Calculated properties

HSE06 hybrid DFT run on Ti6In2O (P-3m1), started as P-3m1 finished: calculated band gap = 0.00 eV
HSE06 hybrid DFT run on Sr₂Y₂Al₃TaO₁₂ (P1, #1) finished: calculated band gap = 5.44 eV
HSE06 hybrid DFT run on GaAl₂Te₃ (C2/m, #12) finished: calculated band gap = 1.97 eV
r2SCAN meta-GGA run on Zr₄Pd₇Ga₆ (Im-3m, #229) finished: calculated band gap = 0.00 eV
HSEsol run on BaPbHf₂Se₂S₄ (Pmn2₁, #31) finished: calculated band gap = 1.48 eV
PBEsol+D3 run on C₁₈H₁₆S₂ (P2₁/c, #14) finished: calculated band gap = 2.63 eV
HSE06 hybrid DFT run on wurtzite MgTe (P63mc) finished: calculated band gap = 3.37 eV; vs experimental value: band gap 3.49 eV (β, wurtzite, direct)
optB88-vdW run on (1 1 0) Ta₈Ni surface (I4/mmm, #139), 6.7 Å slab finished: calculated band gap = 0.00 eV
r2SCAN+U+rVV10 run on Cs₂VBr₄F₂ (C2/m, #12) finished: calculated band gap = 1.36 eV
LDA+SOC run on In₂GaP₃ (I-4m2, #119), under 1 GPa pressure finished: calculated band gap = 0.62 eV
r2SCAN meta-GGA run on alpha-Si₃N₄ finished: calculated band gap = 5.34 eV; vs experimental value: optical gap 5.6 eV (powder, diffuse reflectance edge)
r2SCAN+rVV10 run on EuSb₂F₁₂ (C2, #5) finished: calculated band gap = 0.00 eV
r2SCAN meta-GGA run on PdB₂O₄ (I-42d, #122) finished: calculated band gap = 1.22 eV
HSE12+SOC run on MgLa2GeO6 (R-3), +3% uniaxial strain along [11-20] finished: calculated band gap = 6.35 eV
HSE06 hybrid DFT run on CdHF₃ (P2₁/c, #14) finished: calculated band gap = 6.07 eV
r2SCAN+rVV10 run on In2TeSe (R3m) finished: calculated band gap = 0.49 eV